formula	symmetry	method	remark	result	measured
OsAl	Pm-3m	r2SCAN+rVV10	doubtful: it includes the strain energy of another functional's geometry	formation energy -0.47 eV/atom	formation enthalpy -77 kJ/mol, or -0.399 eV/atom (powder, direct synthesis calorimetry)
Zr4FeAu	P4/mcc, #124	r2SCAN	-	log moment slope with log volume 4.47; hydrostatic bulk modulus 108 GPa	-
SrAg2GeSe4	Pmn21, #31	r2SCAN+rVV10	-	field gradient Vzz (Ge) 1.55 ×10²¹ V/m²; field gradient's asymmetry (Ge) 0.42; quadrupole coupling size (Ge) 7.34 MHz; highest NQR line (Ge) 1.21 MHz	-
VIr3	Pm-3m	HSE12+SOC	-	lowest optical phonon at the zone centre (negative if imaginary) 120.7 cm⁻¹	-